At the anisotropic Eliashberg theory in PBEsol level, ScAu2Al (space group Fm-3m) shows a superconducting critical temperature Tc (anisotropic Migdal–Eliashberg) of 4.6 K. Measurements on it find a superconducting temperature of 4.95 K (from the heat capacity, on a polycrystal). According to anisotropic Eliashberg theory in PBEsol, LiTi3P4 (space group R-3m) has a superconducting critical temperature Tc (anisotropic Migdal–Eliashberg) of 2.4 K. According to anisotropic Eliashberg theory in PBEsol, LaYTe (space group I4/mmm) has a superconducting critical temperature Tc (anisotropic Migdal–Eliashberg) of 7.3 K. At the anisotropic Eliashberg theory in PBEsol level, IrGaGe (space group Cm) shows a superconducting critical temperature Tc (anisotropic Migdal–Eliashberg) of 1.5 K. According to anisotropic Eliashberg theory in PBEsol, LiHg3 (space group Pm-3m) has a superconducting critical temperature Tc (anisotropic Migdal–Eliashberg) of 2.7 K. As measured, LiHg3 (DO_19, P63/mmc) has a superconducting temperature of 1.7 K. According to anisotropic Eliashberg theory in PBEsol, CoCuSi4 (space group R-3m) has a superconducting critical temperature Tc (anisotropic Migdal–Eliashberg) of 0.5 K. According to anisotropic Eliashberg theory in PBEsol, HgSb2 (space group P-3m1) has a superconducting critical temperature Tc (anisotropic Migdal–Eliashberg) of 2.0 K. At the anisotropic Eliashberg theory in PBEsol level, Li5La3 (space group P4/mmm) shows a superconducting critical temperature Tc (anisotropic Migdal–Eliashberg) of 5.0 K. At the anisotropic Eliashberg theory in PBEsol level, ThHg3 (space group P63/mmc) shows a superconducting critical temperature Tc (anisotropic Migdal–Eliashberg) of 0.2 K. According to anisotropic Eliashberg theory in PBEsol, Li2PdP (space group F-43m) has a superconducting critical temperature Tc (anisotropic Migdal–Eliashberg) of 4.7 K. According to anisotropic Eliashberg theory in PBEsol, Hf6CoIn2 (space group P-62m) has a superconducting critical temperature Tc (anisotropic Migdal–Eliashberg) of 5.4 K. According to anisotropic Eliashberg theory in PBEsol, YTe (space group P63/mmc) has a superconducting critical temperature Tc (anisotropic Migdal–Eliashberg) of 0.3 K. In experiments on YTe (Fm-3m), the superconducting temperature is 1.02 K. According to anisotropic Eliashberg theory in PBEsol, LaYRh6H2 (space group Fm-3m) has a superconducting critical temperature Tc (anisotropic Migdal–Eliashberg) of 1.0 K. At the anisotropic Eliashberg theory in PBEsol level, PdH (space group F-43m) shows a superconducting critical temperature Tc (anisotropic Migdal–Eliashberg) of 0.0 K. When PdH (Fm-3m) is measured, the superconducting temperature is 9 K (approximate, H/Pd about 1). At the anisotropic Eliashberg theory in PBEsol level, LaH (space group Fm-3m) shows a superconducting critical temperature Tc (anisotropic Migdal–Eliashberg) of 0.0 K. According to anisotropic Eliashberg theory in PBEsol, Ba2Ga3Al (space group Cm) has a superconducting critical temperature Tc (anisotropic Migdal–Eliashberg) of 0.0 K.